r²SCAN run on Li6Mg3Tl (No. 11) finished: formation energy per atom = -0.12 eV per atom
RPA run on PdGa (P213), on the r2SCAN structure finished: formation energy per atom = -0.72 eV per atom; vs lab value: formation enthalpy -143.2 kJ/mol (powder, direct synthesis calorimetry)
r²SCAN run on Cu2AuInS4 (No. 121) finished: formation energy per atom = -0.34 eV per atom
r²SCAN run on La3Zn3Al8 (Immm) finished: formation energy per atom = -0.40 eV per atom
PET-OMat-S (machine-learned potential) run on ScAg2Al3 (No. 191) finished: formation energy per atom = -0.22 eV per atom
r²SCAN run on La3Fe2Al3 (No. 12) finished: formation energy per atom = -0.21 eV per atom
r2SCAN+U run on Na4Co7O14 (P-6) finished: formation energy per atom = -1.37 eV per atom
r²SCAN run on NaZr2Nb2Ge2O (No. 129) finished: formation energy per atom = -1.12 eV per atom
r2SCAN+U run on Cd2Pt3O8 (No. 12) finished: formation energy per atom = -0.95 eV per atom
r²SCAN run on LaRhO3 (Cmcm) finished: formation energy per atom = -2.33 eV per atom
r²SCAN run on Y4CoSe2S (No. 10) finished: formation energy per atom = -1.58 eV per atom
r²SCAN run on AlF3 (No. 84) finished: formation energy per atom = -3.64 eV per atom; vs lab value: AlF3 (α, R-3c): formation enthalpy -1511.1 kJ/mol (298 K)
r²SCAN run on Y5Hg4Tl (No. 123) finished: formation energy per atom = -0.57 eV per atom
PET-OMat-S (machine-learned potential) run on Zr4C (No. 221) finished: formation energy per atom = -0.28 eV per atom
HSE06 run on Ca3HgO4 (Pmmn) finished: formation energy per atom = -2.25 eV per atom
r²SCAN run on DyPtIn (No. 62) finished: formation energy per atom = -1.12 eV per atom
r²SCAN run on Mo2NiRu (No. 123) finished: formation energy per atom = 0.00 eV per atom
r²SCAN run on NiSbP (No. 14) finished: formation energy per atom = -0.25 eV per atom
r²SCAN run on Mg2Hg (Pnma) finished: formation energy per atom = -0.23 eV per atom; vs lab value: Mg2Hg (phase not stated): formation enthalpy -79.9 kJ/mol (298 K, Knudsen effusion mass spectrometry)
r²SCAN run on LaOs2Zn2C (No. 123) finished: formation energy per atom = -0.22 eV per atom
GGA-PBEsol run on ordered AlP0.8Sb0.2 (No. 82) finished: formation energy per atom = -0.46 eV per atom
BEEF-vdW run on RbCuC2 (No. 131) finished: formation energy per atom = 0.12 eV per atom
r²SCAN run on SrZnAl2S5 (No. 33) finished: formation energy per atom = -1.44 eV per atom
r²SCAN run on Ca3Rh4Sn4 (I-43m) finished: formation energy per atom = -0.69 eV per atom